compound  symmetry  case  method  remark  result  experiment
Cl1 O4 S1 Sc1  P4/nmm, no. 129  -  r2SCAN  -  calculated least direct gap 4.74 eV  -
holmium vanadate (HoVO$_{4}$)  I4$_{1}$/amd, no. 141  -  vdW-DF-cx  4f levels left out  calculated least direct gap 2.92 eV  band gap = 3.79 eV (optical absorption)
Mo1 O6 Pb3  Pnma, no. 62  -  HSE06  -  calculated least direct gap 3.80 eV; density 7.03 g/cm³; energy above competing phases 25 meV/atom  -
TiSi2O6  Pbca  -  HSE06  -  calculated least direct gap 5.23 eV; calculated band gap with spin-orbit coupling 5.18 eV  -
Cs2CdGe3S8  P212121  on the r2SCAN+rVV10 structure  r2SCANh  -  calculated least direct gap 3.36 eV  band gap = 3.38 eV (orthorhombic)
Be1 Te2 Zn1  Pmn2$_{1}$, no. 31  -  r2SCAN+rVV10  -  calculated least direct gap 2.20 eV; calculated band gap with spin-orbit coupling 1.86 eV  -
C$_{10}$H$_{13}$BrO$_{4}$S  P-1, no. 2  -  r2SCAN+rVV10  -  calculated least direct gap 3.82 eV  -
Br1 Gd1 O3 Se1  Pnma, no. 62  -  r2SCAN  -  calculated least direct gap 4.23 eV  -
Ba2 Np2 O7  Imma, no. 74  -  HSE06  -  calculated least direct gap 2.52 eV  -
niobium oxide phosphate (NbO(PO$_{4}$))  P2$_{1}$2$_{1}$2$_{1}$, no. 19  -  HSE06  -  calculated least direct gap 4.10 eV; calculated band gap with spin-orbit coupling 4.07 eV  -
VSbO4Se  P21  -  r2SCAN+U+rVV10  -  calculated least direct gap 1.20 eV  -
C$_{2}$H$_{4}$Cl$_{2}$HgN$_{4}$  P2$_{1}$/c, no. 14  -  r2SCAN+rVV10  -  calculated least direct gap 3.61 eV; calculated band gap with spin-orbit coupling 3.58 eV  -
Ga2GeO5  Pnnm  -  HSE06  -  calculated least direct gap 4.48 eV  -
N2 Pu1 Sr1  P6$_{3}$/mmc, no. 194  -  HSE06  -  calculated least direct gap 1.19 eV  -
Ge1 O3 Sn1  R-3, no. 148  -  HSE06  -  calculated least direct gap 3.94 eV  -
PbSbO2Cl  Cmcm  -  HSE06  -  calculated least direct gap 2.80 eV  -
Cu2 In2 Mg1 S5  Cm, no. 8  -  HSE06  -  calculated least direct gap 1.26 eV; calculated band gap with spin-orbit coupling 1.25 eV  -
C$_{15}$H$_{8}$OCl$_{4}$  P1, no. 1  -  HSE06  -  calculated least direct gap 3.09 eV; calculated band gap with spin-orbit coupling 2.99 eV  -
Tl2BiPuSe4  P2/m  -  HSE06  -  calculated least direct gap 1.21 eV  -
AlVO4  Pnc2  -  HSE06  -  calculated least direct gap 3.31 eV; calculated band gap with spin-orbit coupling 3.25 eV  -
tetragonal barium metatitanate  P4mm, no. 99  -  HSE06  -  calculated least direct gap 3.77 eV; calculated band gap with spin-orbit coupling 3.31 eV  smallest direct gap = 3.05 eV (298 K, optical absorption), band gap = 3.3 eV (n-type)
F1 La1 Se2 Sr1  P4/nmm, no. 129  -  HSE06  -  calculated least direct gap 0.75 eV; calculated band gap with spin-orbit coupling 0.62 eV; calculated least direct gap with spin-orbit coupling 0.62 eV  -
Be1 Hf1 Mg1 O4  Pnma, no. 62  -  HSE06  -  calculated least direct gap 5.96 eV  -
Zr2Ir2BiSb  Pm  -  r2SCAN  -  calculated least direct gap 1.22 eV; calculated band gap with spin-orbit coupling 1.07 eV  -